First-principles data

| crystal | symmetry | case | expt. | theory | volume per atom [Å^3/atom] |
|---|---|---|---|---|---|
| Sc3NbN4 | P6_3/mmc, No. 194 | - | - | r²SCAN | 11.0 |
| MnHf2S4 | Fd-3m, No. 227 | - | - | r²SCAN | 20.6 |
| CsSnH | Ama2, No. 40 | - | - | PET-MAD-S 1.6 (machine-learned potential) | 34.4 |
| FePt2Ni | P4/mmm, No. 123 | ε_biax = -0.75% in the (001) plane | - | EAM (force field) | 12.7 |
| NaCl-type thorium monoselenide | - | - | volume 25.35 Å³/atom (diffraction) | r2SCAN+rVV10 | 26.0 |
| UBi2O6 | P-3m1, No. 164 | ε_biax = +2% in the (0001) plane | - | r²SCAN | 14.2 |
| Ca3Zn2Sn7 | P2/m | - | - | r²SCAN | 26.4 |
| ordered Zn0.75Hg0.25Se | P-43m, No. 215 | - | - | PBEsol | 23.9 |
| SrNiZn2 | R-3m, No. 166 | - | - | r²SCAN | 20.7 |
| PdCo2InSb | P3m1 | - | - | LDA | 15.5 |
| Sc4Zr3O12 (scandium zirconate) | R-3, No. 148 | - | - | HSE06 | 11.6 |
| Sn3P4 | P-43m | - | - | PET-OMat-S (machine-learned potential) | 25.8 |
| Pb2CaSbBr2Cl | P4/mmm, No. 123 | - | - | optB88-vdW | 34.0 |
| PbGe24Si11O72 | P1, No. 1 | - | - | r²SCAN | 15.2 |
| C8H6N2O2S4 | P-1, No. 2 | 1.5 GPa | C8H6N2O2S4 (P-1) at ambient pressure: volume 12.81 Å³/atom (298 K, diffraction) | r2SCAN+rVV10 | 11.1 |
| NiSn | C2/m, No. 12 | - | NiSn (P63/mmc): volume 18.18 Å³/atom (diffraction) | BEEF-vdW | 17.2 |
| Fr2AmO3 | Cmc21 | - | - | r²SCAN | 24.9 |
| CrNi2Ag | P4/mmm, No. 123 | 2.5 GPa | - | PBEsol | 11.9 |
| SrPbWMoO8 | I-4, No. 82 | - | - | BEEF-vdW | 15.7 |
| Sc4Mg3Fe | Im-3m, No. 229 | - | - | r²SCAN | 21.7 |
| Ba4Ge5Si2 | P2/m | - | - | r²SCAN | 28.3 |
| Rb2NiSe3 | P-1 | - | - | r²SCAN | 29.9 |
| Pt2Pd2GeSi3 | Pm | - | - | r²SCAN | 15.3 |
| CaNiPdAl5 | Imm2, No. 44 | - | - | r²SCAN | 17.4 |